DFT results

compound	space group	case	experiment	functional	remark	result
Cs4AgAu3	Pmm2	-	-	r2SCAN	-	hull distance 18 meV per atom; cohesive energy 2.25 eV/atom; DOS at E_F 0.05 per eV per atom; bare linear specific-heat coefficient γ_b 0.88 mJ/(mol K²); D_calc 6.22 g/cm^3; formation energy with SOC -0.236 eV/atom
Y5Pt	C2/m	-	-	r2SCAN	-	hull distance 99 meV per atom; cohesive energy 4.79 eV/atom; DOS at E_F 0.74 per eV per atom; bare linear specific-heat coefficient γ_b 10.44 mJ/(mol K²); D_calc 6.02 g/cm^3; formation energy with SOC -0.397 eV/atom
Sn3Cu2Ca3	C2/m, #12	-	-	r2SCAN	-	hull distance 94 meV per atom; cohesive energy 3.45 eV/atom; DOS at E_F 0.32 per eV per atom; bare linear specific-heat coefficient γ_b 5.92 mJ/(mol K²); D_calc 5.17 g/cm^3; formation energy with SOC -0.470 eV/atom
W3VHf2	P4/mmm, #123	-	-	PBEsol+DMFT	-	electronic heat capacity coefficient 19.410 mJ/(mol K²)
LaCoSb2	P4/nmm	-	-	r2SCAN	-	hull distance 85 meV per atom; cohesive energy 4.17 eV/atom; DOS at E_F 0.42 per eV per atom; bare linear specific-heat coefficient γ_b 3.92 mJ/(mol K²); D_calc 7.39 g/cm^3; formation energy with SOC -0.730 eV/atom
MnNbP	P-62m, #189	-	-	r2SCAN	-	hull distance 24 meV per atom; cohesive energy 5.18 eV/atom; DOS at E_F 0.44 per eV per atom; bare linear specific-heat coefficient γ_b 3.09 mJ/(mol K²); D_calc 7.27 g/cm^3
PtRhO2	R-3m, #166	-	-	PBEsol+DMFT	doubtful: the k-mesh, or the interpolation on it, may be too coarse	electronic heat capacity coefficient 1.116 mJ/(mol K²)
Mg6LaCa	Amm2, #38	-	-	r2SCAN	-	hull distance 70 meV per atom; cohesive energy 2.10 eV/atom; DOS at E_F 0.70 per eV per atom; bare linear specific-heat coefficient γ_b 13.28 mJ/(mol K²); D_calc 2.46 g/cm^3
Fe2VC	Pna21, #33	-2.25% axial strain in the [100] direction	-	PBEsol+DMFT	-	electronic heat capacity coefficient 15.544 mJ/(mol K²)
Bi2Ni2Sr	I4/mmm, #139	-	-	r2SCAN	-	hull distance 138 meV per atom; cohesive energy 3.42 eV/atom; DOS at E_F 0.48 per eV per atom; bare linear specific-heat coefficient γ_b 5.70 mJ/(mol K²); D_calc 8.81 g/cm^3; formation energy with SOC -0.246 eV/atom
Sc3Pd2Al	P4/mmm	-	-	r2SCAN	-	hull distance 22 meV per atom; cohesive energy 4.74 eV/atom; DOS at E_F 0.68 per eV per atom; bare linear specific-heat coefficient γ_b 9.60 mJ/(mol K²); D_calc 5.63 g/cm^3
LaC6N9	Cmcm, #63	-	-	r2SCAN	-	vibrational entropy S_vib at T = 50 K 34 J/(mol K); vibrational entropy S_vib at T = 100 K 102 J/(mol K); vibrational entropy S_vib at T = 200 K 222 J/(mol K); vibrational entropy S_vib at T = 298 K 314 J/(mol K); vibrational entropy S_vib at T = 600 K 512 J/(mol K); vibrational entropy S_vib at T = 1000 K 685 J/(mol K)
CrAg2O4	Fd-3m, #227	-	CrAg2O4 (Pnma): heat capacity 142.3 J/(mol K) (298.15 K, evaluated compilation)	r2SCAN	-	C_V,m at 50 K 48.3 J/(mol K); C_V,m at 100 K 85.4 J/(mol K); C_V,m at 200 K 121.1 J/(mol K); C_V,m at 298 K 139.3 J/(mol K); C_V,m at 600 K 162.4 J/(mol K); C_V,m at 1000 K 169.4 J/(mol K)
Co4Sr3BaO12	P1, #1	-	-	r²SCAN+U	-	vibrational entropy S_vib at T = 50 K 36 J/(mol K); vibrational entropy S_vib at T = 100 K 116 J/(mol K); vibrational entropy S_vib at T = 200 K 276 J/(mol K); vibrational entropy S_vib at T = 298 K 414 J/(mol K); vibrational entropy S_vib at T = 600 K 716 J/(mol K); vibrational entropy S_vib at T = 1000 K 960 J/(mol K)
BiAgLa2S5	Pnma, #62	-	-	r2SCAN	-	vibrational entropy S_vib at T = 50 K 53.1 J/(mol K); vibrational entropy S_vib at T = 100 K 131.4 J/(mol K); vibrational entropy S_vib at T = 200 K 252.9 J/(mol K); vibrational entropy S_vib at T = 298 K 335.7 J/(mol K); vibrational entropy S_vib at T = 600 K 487.8 J/(mol K); vibrational entropy S_vib at T = 1000 K 601.2 J/(mol K)
InTi2N MAX phase	-	-	-	PBEsol+DMFT	-	electronic heat capacity coefficient 7.340 mJ/(mol K²)
In2SiS3	P-1, #2	-	-	r²SCAN+rVV10	-	vibrational entropy S_vib at T = 50 K 47.4 J/(mol K); vibrational entropy S_vib at T = 100 K 100.2 J/(mol K); vibrational entropy S_vib at T = 200 K 174.6 J/(mol K); vibrational entropy S_vib at T = 298 K 225.6 J/(mol K); vibrational entropy S_vib at T = 600 K 324.0 J/(mol K); vibrational entropy S_vib at T = 1000 K 399.0 J/(mol K)
SnNi4Y2Si3	Amm2, #38	-	-	PBEsol+DMFT	-	electronic heat capacity coefficient 16.38 mJ/(mol K²)
Ga4Pt2ScCa	Amm2, #38	-	-	r2SCAN	-	hull distance 21 meV per atom; cohesive energy 4.49 eV/atom; DOS at E_F 0.42 per eV per atom; bare linear specific-heat coefficient γ_b 8.00 mJ/(mol K²); D_calc 8.82 g/cm^3; formation energy with SOC -0.874 eV/atom
Zr6Ra2N9	P-31m, #162	-	-	r²SCAN, harmonic	-	high-to-low edge ratio of the lowest-lying vibrational band gap at the r2SCAN level (1 if no gap opens) 1; r2SCAN-calculated energy of zero-point motion 59.8 meV per atom; phonon entropy at 298 K calculated with r2SCAN 369 J/(mol K)
PbCdO3	R-3	-	-	a learned potential, harmonic, on a structure that the potential relaxed and DFT didn't	-	MLIP ratio of the top to the bottom of the first phonon gap (1 if gapless) 1.16; vibrational zero-point energy calculated with a machine learning force field 55.1 meV per atom; vibrational contribution to the entropy at T = 298 K (ML potential) 121.0 J/(mol K)
Ir2CrTi3	Cmmm, #65	-	-	r2SCAN	-	hull distance 0.0 meV per atom; cohesive energy 6.03 eV/atom; DOS at E_F 0.25 per eV per atom; bare linear specific-heat coefficient γ_b 3.54 mJ/(mol K²); D_calc 11.19 g/cm^3; formation energy with SOC -0.729 eV/atom
Al8Co4Sc	I4/mmm, #139	-	-	r2SCAN	-	hull distance 57 meV per atom; cohesive energy 4.43 eV/atom; DOS at E_F 0.54 per eV per atom; bare linear specific-heat coefficient γ_b 16.5 mJ/(mol K²); D_calc 4.64 g/cm^3
t-HfO2	-	under 7.5 GPa pressure	HfO2 (monoclinic, P21/c) at ambient pressure: linear thermal expansion coefficient 6.5 10⁻⁶/K (273 to 673 K), linear thermal expansion coefficient 6.45 10⁻⁶/K (298 to 1973 K); HfO2 (phase not stated) at ambient pressure: heat capacity 60.25 J/(mol K) (298.15 K)	r2SCAN	-	lowest zone-center optical phonon frequency (negative if imaginary) 114.9 cm⁻¹; α_V/3 (300 K) 7.766 ×10⁻⁶ K⁻¹; CTE perpendicular to c at 300 K 6.818 ×10⁻⁶ K⁻¹; linear expansion coefficient α_∥c at 300 K 9.661 ×10⁻⁶ K⁻¹; mode-averaged Grüneisen parameter at T = 300 K 1.936; isobaric heat capacity C_p at T = 300 K 56.01 J/(mol K)